PBEsol run on rock-salt KBr [Fm-3m] finished: longitudinal speed of sound = 3.06 km/s, transverse speed of sound = 1.70 km/s, Debye temperature = 167 K [measured: longitudinal speed of sound = 3.08 km/s (at 298 K), transverse speed of sound = 1.685 km/s (NaCl structure, polycrystal, derived from elastic constants and density, VRH average), Debye temperature = 180 K (calorimetric)]
rVV10 run on stibnite Sb2S3 [Pnma, No. 62] finished: longitudinal speed of sound = 3.37 km/s, transverse speed of sound = 1.80 km/s, Debye temperature = 196 K [measured: Debye temperature = 310 K (orthorhombic)]
RPBE run on marcasite-type FeSe2 [Pnnm] finished: longitudinal speed of sound = 5.70 km/s, transverse speed of sound = 3.55 km/s, Debye temperature = 450 K [measured: Debye temperature = 366 K (calorimetric, near 0 K, from T^3 law)]
r²SCAN+D3 run on V2C [Pbcn] finished: longitudinal speed of sound = 8.62 km/s, transverse speed of sound = 4.67 km/s, Debye temperature = 705 K [measured: VC0.5 (alloy, orthorhombic, Pbcn): Debye temperature = 490 K (calorimetric)]
BLYP run on hcp Y [P6_3/mmc, No. 194] finished: longitudinal speed of sound = 4.04 km/s, transverse speed of sound = 2.34 km/s, Debye temperature = 239 K [measured: longitudinal speed of sound = 4280 m/s (α), transverse speed of sound = 2.52 km/s, Debye temperature = 256 K (calorimetric)]